Compound, Space group, Case, experiment, Functional, Remark, Result
Pd3Hg, I4/mmm, -, -, r2SCAN, -, interband ε_2 at 3 eV 10; interband ε_2 at 5 eV 5.1
rhombohedral europium oxide fluoride, R-3m, -, -, r2SCAN, -, average phonon frequency of the Eu atoms 143 1/cm; average phonon frequency of the O atoms 387 1/cm; average phonon frequency of the F atoms 271 1/cm
triclinic HgLaRb2F8, P-1, -, -, r2SCAN, -, shortest Hg–F bond length 2.06 Å; shortest La–F bond length 2.33 Å; shortest Rb–F bond length 2.71 Å
bismuthinite (bismuth sulphide), Pnma, -, -, a fit to the RPA's screening (on r2SCAN's bands), -, inverse screening radius 1.22 Å⁻¹
cubic Pd20La3Ge6, Fm-3m, -, -, r2SCAN, -, formation energy from the elements -0.68 eV/atom
Ta3Ni7Sb2, P-4m2, -, -, r2SCAN, -, volume per atom 15.5 Å^3/atom
hafnon (hafnium(IV) silicate), -, vacancy–vacancy complex (V_O–V_Si), -, HSE06, v_O–v_Si(+2) can rearrange into a lower defect; the host may rearrange around v_O–v_Si(+2); v_O–v_Si can rearrange into a lower defect; v_Si(+2) can rearrange into a lower defect; the host may rearrange around v_Si(+2); v_Si can rearrange into a lower defect, "binding energy (Fermi level at the valence band maximum, positive if bound) 2.91 eV"
rhombohedral ordered Hf0.75Zr0.25S2, R-3m, "Zr vacancy (V_Zr), in the growth that favours it most", -, r2SCAN+rVV10 with HSE06 band edges, -, defect formation energy with E_F halfway between the VBM and CBM 3.63 eV
PrUO4, R-3m, -, -, HSE06, 4f moments left out, magnitude of the largest U magnetic moment within atomic spheres 0.87 μ_B
monoclinic Bi7PbO8Cl8, Pm, no spin, -, HSE06+D3, -, calculated band-gap energy 1.64 eV
rock salt cadmium monosulfide, Fm-3m, "+1% biaxial strain in the (110) plane, other dimensions held", -, LDA, -, wavenumber of the lowest-lying optical phonon at the Brillouin zone centre (negative if imaginary) 124.5 1/cm
zinc-blende ZnSe, F-43m, Se vacancy, -, r2SCAN with HSE06 band edges, further charges may be stable, (2+/0) transition level above the valence band 1.36 eV; (2+/0) transition level below the conduction band 1.06 eV; (0/2-) transition level above the valence band 2.28 eV; (0/2-) transition level below the conduction band 0.13 eV
tetragonal NiZr2Sc, P4mm, -, -, r2SCAN, -, shortest Zr–Ni bond length 2.75 Å; shortest Sc–Ni bond length 2.77 Å; nearest-neighbour Zr–Zr distance 3.14 Å
LaMnNiP2, I-4m2, -, -, r2SCAN, -, principal EFG component V_zz at the P site -2.49 ×10²¹ V/m²; EFG asymmetry (P) 0.40
tetragonal AlMnSi, I4mm, N-for-Si substitution (N_Si), -, r2SCAN with HSE06 band edges, further charges may be stable, (+/-) transition level above the valence band 0.92 eV; (+/-) transition level below the conduction band 1.12 eV; (-/2-) double acceptor level above the valence band 1.13 eV; (-/2-) double acceptor level below the conduction band 0.91 eV; (2-/3-) triple acceptor level above the valence band 1.26 eV; (2-/3-) triple acceptor level below the conduction band 0.78 eV
monoclinic Cs2PoF7, C2/c, -, -, r2SCAN, -, principal EFG component V_zz at the Cs site -5.03 ×10²¹ V/m²; EFG asymmetry (Cs) 0.96; magnitude of C_Q(Cs) 0.417 MHz; frequency of the uppermost Cs NQR line 0.080 MHz; principal EFG component V_zz at the Po site 14.1 ×10²¹ V/m²; EFG asymmetry (Po) 0.47
monoclinic ordered Ca3BiAs0.5P0.5, P21/c, As vacancy (V_As), -, HSE06, -, (2+/+) double donor level above the valence band 0.63 eV; (2+/+) double donor level below the conduction band 0.73 eV; (+/0) donor level above the valence band 1.37 eV; (+/0) donor level below the conduction band 0.00 eV
Ca3Si2As4, C2/c, -, -, r2SCAN, -, linear pressure coefficient of E_g -51.7 meV/GPa; calculated derivative of the band gap with respect to ln V 2.67 eV; calculated change in the smallest direct energy gap per unit volumetric strain 2.67 eV; bulk modulus 51.6 GPa
monoclinic K2TeClF5, P21/c, -, -, r2SCAN, -, elastic constant C46 -1.9 GPa
orthorhombic ScY5La6, Immm, -, -, r2SCAN, -, EFG asymmetry (Sc) 0.03
orthorhombic Al2Ru, Fddd, +1% biaxial strain in the (100) plane, "unstrained Al2Ru (Fddd): band gap = 0.3 eV (polycrystal, 95% dense, Arrhenius fit of resistivity above 500 K)", rMGGAC, -, calculated band-gap energy 0.41 eV
Ca3F7, C2/m, -, -, r2SCAN, -, shear modulus 32.6 GPa; E-modulus 83.6 GPa; Poisson ratio 0.28; mass density 3.30 g/cm³; bulk modulus 53.3 GPa; Ranganathan–Ostoja-Starzewski anisotropy index 1.8
rhombohedral InY3S6, R3, -, -, PBEsol, -, volume per atom 24.0 Å^3/atom
tetragonal Sr2TiO4 (001) grown on cubic Cu3NbSe4 (100), -, -, -, r2SCAN+rVV10 with HSE06 band edges, -, band offset VBM(Sr2TiO4) − VBM(Cu3NbSe4) -0.490 eV; band offset CBM(Sr2TiO4) − CBM(Cu3NbSe4) 0.896 eV
triclinic OsAgLi2Cl8, P-1, -, -, r2SCAN+rVV10, -, shortest Os–Cl bond length 2.30 Å; shortest Li–Cl bond length 2.33 Å; shortest Ag–Cl bond length 2.45 Å
V2PdAg, C2/m, -, -, HSE06, -, calculated band-gap energy 0.00 eV
triclinic WCaON2, P1, free carriers (electrons), -, HSE06 with spin–orbit coupling, -, (S²σ/τ)_max at T = 300 K subject to abs(S) ≥ 100 μV/K 9.2 ×10¹⁰ W/(m K² s)
LaRu2Zn2C, P4/mmm, -, -, r2SCAN, -, Fermi-level DOS projected onto La 5d orbitals (per eV per La atom) 0.80; Fermi-level DOS projected onto La 4f orbitals (per eV per La atom) 0.10; Fermi-level DOS projected onto Ru 4d orbitals (per eV per Ru atom) 0.50; Fermi-level DOS projected onto Zn 3d orbitals (per eV per Zn atom) 0.015; Fermi-level DOS projected onto C 2p orbitals (per eV per C atom) 0.15
Ni6B2P, Immm, -, -, r2SCAN, -, N(E_F) 0.47 per eV per atom
Cu2CoSn3S8, R-3m, -, -, r2SCAN, -, Drude plasma frequency 1.01 eV; root-mean-square Fermi velocity 1.71 ×10⁵ m/s; ρλ 93.5 ×10⁻¹⁶ Ω m²; lowest Drude plasma frequency 0.88 eV; largest principal value of ω_p 1.07 eV; ρ × λ (best axis) 81.4 ×10⁻¹⁶ Ω m²
Cu2ZnSiSe4, I-42m, -, -, r2SCAN, -, elastic constant C11 98.9 GPa; elastic constant C12 59.0 GPa; elastic constant C13 58.9 GPa; elastic constant C33 97.7 GPa; elastic constant C44 43.0 GPa; elastic constant C66 42.3 GPa
NbNiAl, I4mm, -, -, r2SCAN, -, interband ε_2 at 0.5 eV 41; interband ε_2 at 0.75 eV 44; interband ε_2 at 1 eV 33; interband ε_2 at 1.25 eV 38; interband ε_2 at 1.5 eV 26; interband ε_2 at 2 eV 20